CuGe2As3 [Cm]
functional: optB88-vdW
computed band gap: 0.00 eV

rhombohedral In$_3$Al$_2$P$_2$Bi$_3$ [#160], on the lattice of In3Al2P2Sb3
functional: r2SCAN+SOC
computed band gap: 0.00 eV

rhombohedral RbS$_3$Br [#160]
functional: r2SCAN
computed band gap: 1.86 eV

MgHgPbGeAs4 [C2]
functional: r2SCAN
computed band gap: 0.00 eV

rhombohedral palladium sulfide Pd$_3$S$_2$(10$\bar{1}$1) surface [#155], 13.1 Å film
functional: TM
computed band gap: 0.00 eV

monoclinic lithium cadmium uranium selenide Li$_2$CdUSe$_4$ [#10]
functional: r2SCAN
computed band gap: 0.44 eV

orthorhombic TiGeSi$_2$O$_8$ [#71], +0.8% biaxial strain in the (001) plane
functional: DSH
computed band gap: 4.95 eV

cubic CaAl$_2$O$_4$ (monocalcium aluminate) [#227]
functional: r2SCAN
computed band gap: 4.95 eV

monoclinic magnesium lead zinc telluride Mg$_2$PbZnTe$_4$ [#8], on the lattice of Mg2CdZnTe4
functional: LDA
computed band gap: 0.53 eV

YSc3S6 [P21/m]
functional: HSE06
computed band gap: 1.56 eV

1T-titanium diselenide
functional: r2SCANh
computed band gap: 0.15 eV
measured: band gap = 0.08 eV (1T, normal state (1x1x1), 300 K, ARPES)

PbSc2ZrO6 [R32]
functional: PBEsol
computed band gap: 2.36 eV

RaPbCl6 [R-3], on the lattice of RaSnCl6
functional: M05
computed band gap: 3.79 eV

MgO (magnesium oxide)
functional: HSEsol
computed band gap: 6.38 eV
measured: band gap = 7.8 eV (rock-salt, approximate)

tetragonal iron copper sulfide FeCu$_4$S$_4$ [#121], +3% uniaxial strain along [001], other dimensions held
functional: HSE06
computed band gap: 0.00 eV

orthorhombic copper nickel cobalt oxide CuNiCoO$_4$ [#74]
functional: HSE06
computed band gap: 0.72 eV

tetragonal Mg-Al-In compound MgAlIn$_2$ [#119], -1.5% biaxial strain in the (001) plane
functional: HSE06
computed band gap: 0.00 eV

CS2 [Cmce]
functional: HSE06
computed band gap: 3.85 eV

triclinic W$_2$VSe$_2$S$_2$ [#2]
functional: HSE06
computed band gap: 0.76 eV

tetragonal TbOF [#129]
functional: PBEsol
computed band gap: 0.00 eV

hexagonal Li-Ba-Au-Bi compound LiBa$_2$AuBi$_2$ [#187]
functional: r2SCAN+rVV10
computed band gap: 0.00 eV

monoclinic Ca-Ni-Zn-Al compound CaNi$_3$ZnAl [#10]
functional: BLYP
computed band gap: 0.00 eV

orthorhombic calcium yttrium sulfide CaY$_2$S$_3$ [#71]
functional: HSE06
computed band gap: 0.00 eV

monoclinic Ba$_2$SiS$_4$ (barium thiosilicate) [#14]
functional: HSE06
computed band gap: 4.02 eV

monoclinic iridium bismuth antimonide IrBiSb [#14]
functional: HSE06
computed band gap: 0.26 eV

monoclinic hafnium vanadium platinum selenide HfVPt$_2$Se$_8$ [#10], spins alternating (100) planes
functional: HSE06+D3(BJ)
computed band gap: 0.00 eV

Ca2Li3 [P-3m1]
functional: HISS
computed band gap: 0.00 eV

monoclinic W$_7$Ti$_8$Tl$_8$TeO$_{40}$F$_8$ [#5]
functional: r2SCANh
computed band gap: 4.07 eV

tetragonal Ta-Mo-W compound Ta$_3$MoW$_4$ [#123]
functional: HSE06
computed band gap: 0.00 eV

Au4GaAl3 [P4/mmm], on the lattice of Rh4GaAl3
functional: MS1
computed band gap: 0.00 eV

triclinic C$_5$H$_5$BF$_3$NO [#2]
functional: HSE06
computed band gap: 3.43 eV

FrZnGaF6 [Imma]
functional: HSE06
computed band gap: 6.36 eV